{"formula": "KAsS3", "sg": "P1", "case": "Cl substituting for S (2-fold site), 1 in 18", "xc": "LDA", "remark": "doubtful: it includes the strain energy of another functional's geometry", "substitution energy [eV]": 0.51}
{"formula": "α-CdP₂ (100)/zinc-blende ZnTe (110) interface", "xc": "r²SCAN+rVV10 with HSE06 band edges", "valence offset (film less substrate) [eV]": 0.25, "conduction offset (film less substrate) [eV]": 0.33}
{"formula": "orthorhombic HfZrPt intermetallic", "sg": "Fmmm", "xc": "r²SCAN", "width of hyperbolic range [eV]": 0.00, "mean interband ε2 from 800 to 2500 nm": 49}
{"formula": "rhombohedral Au1 F1 O1", "sg": "R3̄", "case": "Cl on the O site, atomic chemical potentials pinned by the products of host decomposition", "xc": "r²SCAN with HSE06 band edges", "remark": "further charges may be stable", "formation energy with Fermi level at valence band top (charge 0) [eV]": 2.39, "formation energy with Fermi level at valence band top (charge -1) [eV]": 5.30}
{"formula": "V2RhPt5", "sg": "Pbam", "xc": "r²SCAN", "sizes of spin moments (with spin-orbit coupling, V) [μB]": 1.56, "sizes of spin moments (with spin-orbit coupling, Rh) [μB]": 0.51, "sizes of spin moments (with spin-orbit coupling, Pt) [μB]": 0.15, "net spin moment (with spin-orbit coupling) [μB per formula unit]": 2.08}
{"formula": "hexagonal C2 Ga1 Nb4 S1", "sg": "P6̄m2", "xc": "r²SCAN", "field gradient Vzz (S) [×10²¹ V/m²]": 3.81, "field gradient's asymmetry (S)": 0.00, "quadrupole coupling size (S) [MHz]": 6.39, "highest NQR line (S) [MHz]": 3.20}
{"formula": "orthorhombic MgNb₂Co₃Sb₃ (magnesium niobium cobalt antimonide)", "sg": "Imm2", "xc": "r²SCAN", "net magnetic moment [μB/atom]": 0.00}
{"formula": "trigonal C1 Mo10 Si6", "sg": "P3̄1m", "xc": "AM05", "density of states within about 0.4 eV of the Fermi level [states/eV per atom]": 0.793}
{"formula": "monoclinic Mg₆Ga₂Al intermetallic", "sg": "C2/m", "xc": "r²SCAN", "states at the Fermi level per eV per atom of its element (Ga 4s)": 0.086, "states at the Fermi level per eV per atom of its element (Ga 4p)": 0.46, "states at the Fermi level per eV per atom of its element (Al 3p)": 0.35}
{"formula": "hexagonal potassium hexafluorogermanate", "sg": "P6₃mc", "measured": "K2GeF6 (hexagonal): density 3.32 g/cm³", "xc": "r²SCAN", "energy above hull [meV/atom]": 0.0, "cohesive energy [eV/atom]": 4.20, "density [g/cm³]": 3.38}
{"formula": "hexagonal Zr₃RhAu₂Al₃ intermetallic", "sg": "P6̄2m", "xc": "r²SCAN", "remark": "metallic, and in good metals electrons carry most of the heat", "bulk over shear modulus": 2.09, "longitudinal sound speed [km/s]": 5.31, "transverse sound speed [km/s]": 2.87, "mean sound speed [km/s]": 3.20, "Debye temperature [K]": 363, "minimum lattice thermal conductivity [W/(m K)]": 0.89}
{"formula": "triclinic Rb₂KWCl₈ (rubidium potassium tungsten chloride)", "sg": "P1̄", "xc": "r²SCAN+U+rVV10", "quadrupole coupling size (K) [MHz]": 6.46, "highest NQR line (K) [MHz]": 3.35, "field gradient Vzz (W) [×10²¹ V/m²]": 22.2, "field gradient's asymmetry (W)": 0.22}
{"formula": "Ba2MgMoO6", "sg": "Fm-3m", "case": "(100) surface, ending in O over 2 Ba, from the bulk band edges", "xc": "HSE06", "surface ionization energy [eV]": 4.89}
{"formula": "rhombohedral Mg₁₂RhZn₆ intermetallic", "sg": "R3̄", "xc": "r²SCAN", "electrons per atom (filled shells, Rh 4d)": 8.9, "band centre from the Fermi level (filled shells, Rh 4d) [eV]": -2.54, "electrons per atom (filled shells, Zn 3d)": 10, "band centre from the Fermi level (filled shells, Zn 3d) [eV]": -7.63}
{"formula": "orthorhombic Ba₃PdO₄ (barium palladium oxide)", "sg": "Pnma", "xc": "HSE06", "theoretical band gap [eV]": 3.52}
{"formula": "MgFe6Ge6", "sg": "Immm", "measured": "MgFe6Ge6 (P6/mmm): ordered moment 1.59 μB (for Fe, powder neutron diffraction)", "xc": "r²SCAN", "largest spin moment within a sphere [μB]": 2.49, "best other order less best altermagnet [meV per magnetic atom]": -129}
{"formula": "monoclinic CaLa₂Ru intermetallic", "sg": "C2/m", "xc": "r²SCAN", "reflectance (450 nm) [%]": 52, "reflectance (550 nm) [%]": 52, "reflectance (633 nm) [%]": 52, "reflectance (650 nm) [%]": 52}
{"formula": "orthorhombic H1 P1 Rb2", "sg": "Pnma", "xc": "r²SCAN+rVV10", "field gradient Vzz (H) [×10²¹ V/m²]": 1.76, "field gradient's asymmetry (H)": 0.01, "quadrupole coupling size (H) [MHz]": 0.121, "highest NQR line (H) [MHz]": 0.091}
{"formula": "orthorhombic HoCuS₂ (holmium copper sulfide)", "sg": "Pnma", "case": "antisite Cu on the Ho sublattice, under the most favorable growth conditions for the defect", "xc": "r²SCAN with HSE06 band edges", "remark": "further charges may be stable", "formation energy with Fermi level at valence band top (charge -1) [eV]": 1.71, "formation energy with Fermi level at valence band top (charge -2) [eV]": 2.78}
{"formula": "MgNbIr2", "sg": "P4/mmm", "xc": "r²SCAN", "nearest neighbours (Nb–Ir) [Å]": 2.72, "nearest neighbours (Mg–Ir) [Å]": 2.75}
{"formula": "tetragonal Ca₂IrIn₈ intermetallic", "sg": "P4/mmm", "xc": "r²SCAN", "field gradient Vzz (Ca) [×10²¹ V/m²]": 0.18, "field gradient's asymmetry (Ca)": 0.00, "quadrupole coupling size (Ca) [MHz]": 0.179, "highest NQR line (Ca) [MHz]": 0.038}
{"formula": "tetragonal TiNbMoGa intermetallic", "sg": "P4mm", "case": "neutral antisite Ti on the Nb sublattice, 32-atom cell, chemical potentials of the pure elements", "xc": "r²SCAN+SOC", "remark": "doubtful: it includes the strain energy of another functional's geometry", "formation energy [eV]": -0.31}
{"formula": "Cs6Au3ClF2", "sg": "C2/m", "xc": "r²SCAN+rVV10", "formation energy [eV/atom]": -1.44}
{"formula": "Ga3AlPBi3", "sg": "Pmm2", "xc": "PET-MAD-S 1.6 (machine-learned potential)", "shear modulus (Hill average) [GPa]": 29.34, "Young's modulus (Hill average) [GPa]": 73.04, "highest zone-centre vibration of the computed cell [cm⁻¹]": 338.5, "Poisson's ratio (Hill average)": 0.245, "longitudinal speed of sound in a polycrystal [km/s]": 3.663, "transverse speed of sound in a polycrystal [km/s]": 2.130}